Laboratory data

composition, source, unit cell volume [Å³]
"Mg2BN2Cl (Pbca, 48 atoms per cell, diffraction)", experimental, 684.7
"PrMn4Al8 (CeMn4Al8 type, I4/mmm, Z = 2)", experimental, 413.1
"KH2AsO4 (tetragonal, I-42d, 32 atoms per cell, 420 K)", experimental, 421.9
"PdHg (P4/mmm, 2 atoms per cell, 296 K, powder XRD)", experimental, 33.87
"EuH3CSO7 (P43, 52 atoms per cell, 296 K, diffraction)", experimental, 554.2
"SrIn2As2 (hexagonal EuIn2P2 type, P63/mmc, 10 atoms per cell, single crystal, 200 K, single-crystal X-ray diffraction)", experimental, 279.6
"H6C3Cl2O (Pbca, 96 atoms per cell, 195 K, diffraction)", experimental, 1159
"PrCuSi (P63/mmc, Z = 2, diffraction)", experimental, 122.1